{"formula": "Cu2GaCrO4", "sg": "P-3m1", "case": "at 300 K", "xc": "r2SCAN+U", "phonon frequency below which 50% of the heat is carried for a grain size of 100 nm [cm^-1]": 143, "phonon frequency below which 90% of the heat is carried for a grain size of 100 nm [cm^-1]": 300}
{"formula": "orthorhombic AlGaNbTi", "sg": "Pmmm, No. 47", "xc": "r²SCAN", "ε2 at 3 eV excluding the intraband (Drude) term": 14, "ε2 at 5 eV excluding the intraband (Drude) term": 10}
{"formula": "NiScSn", "case": "(100) surface slab, ca. 10 Å thick, outermost tin exchanged for indium", "xc": "HSE", "work function Φ [eV]": 4.13}
{"formula": "Cs2PCl6", "sg": "Fm-3m", "xc": "r2SCAN+rVV10", "nearest-neighbour bond length d(P–Cl) [Å]": 2.29, "nearest-neighbour bond length d(Cs–Cl) [Å]": 3.57}
{"formula": "Na2Tm2B2TeO10", "sg": "P21/c", "xc": "r²SCAN", "incompressibility [GPa]": 115}
{"formula": "monoclinic Ag3Al2Ga8", "sg": "C2/m, No. 12", "xc": "r²SCAN", "silver 4d density of states at the Fermi energy per eV per silver atom": 0.064, "gallium 4s density of states at the Fermi energy per eV per gallium atom": 0.11, "gallium 4p density of states at the Fermi energy per eV per gallium atom": 0.28, "aluminum 3p density of states at the Fermi energy per eV per aluminum atom": 0.18}
{"formula": "LaAuIn4", "sg": "Cmcm", "xc": "r²SCAN", "volume-normalised absorption cross-section of a small spherical particle in water over 400–700 nm [μm²/μm³]": 13, "volume-normalised absorption cross-section of a small spherical particle in water over 700–1350 nm [μm²/μm³]": 4.0}
{"formula": "B0.933Ni0.067As", "sg": "F-43m, No. 216", "case": "disordered solid solution", "xc": "r²SCAN", "heat of formation [eV/atom]": -0.06}
{"formula": "tetragonal CaNi5Sc4", "sg": "P4/mmm, No. 123", "xc": "r²SCAN", "DOS(EF) [per eV per atom]": 0.58}
{"formula": "orthorhombic Ge2STe2", "sg": "Cmc21, No. 36", "xc": "r2SCAN+rVV10", "average QTAIM charge of Ge [e]": 0.62, "average QTAIM charge of Te [e]": -0.20, "average QTAIM charge of S [e]": -0.83}
{"formula": "monoclinic Al2BiGa4", "sg": "C2/m, No. 12", "xc": "r²SCAN", "volume-normalised absorption cross-section of a small spherical particle in water over 400–700 nm [μm²/μm³]": 4.2, "volume-normalised absorption cross-section of a small spherical particle in water over 700–1350 nm [μm²/μm³]": 1.1}
{"formula": "Co2Al9(001) on InGaAs2(100) [zincblende (110)]", "xc": "r2SCAN+rVV10", "remark": "this method failed a lab check: work of separation", "interfacial work of separation [J m⁻²]": 1.49}
{"formula": "monoclinic silver metaphosphate", "sg": "P21/c, No. 14", "xc": "r²SCAN", "elastic stiffness constant C11 [GPa]": 45.0, "elastic stiffness constant C12 [GPa]": 9.4, "elastic stiffness constant C13 [GPa]": 26.2, "elastic stiffness constant C22 [GPa]": 47.9, "elastic stiffness constant C23 [GPa]": 14.5, "elastic stiffness constant C33 [GPa]": 35.1}
{"formula": "TiFe2Rh", "case": "(110) film, about 8 Å thick, with Os for the outermost Fe", "xc": "PBEsol+SOC", "DOS near EF (about ±0.2 eV) [states/eV per atom]": 0.975, "largest on-site spin moment [μB]": 2.629, "largest orbital moment magnitude on any atom [μB]": 0.077}
{"formula": "monoclinic Cl5CuMnTl", "sg": "C2/c, No. 15", "xc": "r2SCAN+U+rVV10", "valence band edge splitting ΔEv between spin channels [eV]": 0.30, "energy separation between the spin-up and spin-down conduction band minima [eV]": 3.55}
{"formula": "Co2PtNi2Al5", "sg": "P4mm", "case": "P4mm order with 9% unlike pairs", "xc": "r²SCAN", "volume per atom [Å^3/atom]": 12.1}
{"formula": "hexagonal vanadium monoselenide", "sg": "P63/mmc, No. 194", "case": "biaxially strained by +2.4% in the (10-10) plane", "xc": "GGA-PBEsol", "remark": "not the ground state", "magnetic moment per atom [μ_B/atom]": 1.04}
{"formula": "tetragonal AcN4PZn2", "sg": "I-42m, No. 121", "case": "biaxially strained by +0.75% in the (100) plane", "xc": "GGA-PBEsol", "lowest optical phonon frequency at Γ (imaginary shown as negative) [cm^-1]": 143.4, "average electronic part of the relative permittivity": 6.779, "directionally averaged long-wavelength refractive index": 2.603}
{"formula": "rhombohedral Cr2GaInO6", "sg": "R3, No. 146", "xc": "r2SCAN+U", "Js [T]": 0.67}
{"formula": "monoclinic Ag5AmBa2S6", "sg": "C2/m, No. 12", "xc": "r²SCAN", "size of the spin moment per americium atom with spin-orbit interaction included [μB]": 5.68, "net spin magnetic moment including spin–orbit interaction [μB per formula unit]": 5.84}
{"formula": "monoclinic GaLiN2Sr", "sg": "C2/m, No. 12", "xc": "PBEsol ΔSCF, scaled to measurement", "estimated lowest 4f→5d absorption energy of Ce³⁺ [eV]": 2.50}
{"formula": "cubic As4Sn3", "sg": "P-43m, No. 215", "case": "temperature: 900, bands: hse06, carriers: electrons, doping: 19", "xc": "strained cells' levels (r2SCAN, without spin-orbit coupling)", "conduction-band deformation potential [eV]": 4.0}
{"formula": "orthorhombic ScTi", "sg": "Pbcm, No. 57", "xc": "r²SCAN", "magnitude of the Ti quadrupole coupling constant [MHz]": 19.2, "highest zero-field quadrupole resonance frequency of the Ti nuclei [MHz]": 4.08}
{"formula": "rhombohedral Au2In2Ni3", "sg": "R-3m, No. 166", "xc": "r²SCAN", "ε2 at 0.5 eV excluding the intraband (Drude) term": 57, "ε2 at 0.75 eV excluding the intraband (Drude) term": 26, "ε2 at 1 eV excluding the intraband (Drude) term": 23, "ε2 at 1.25 eV excluding the intraband (Drude) term": 19, "ε2 at 1.5 eV excluding the intraband (Drude) term": 16, "ε2 at 2 eV excluding the intraband (Drude) term": 11}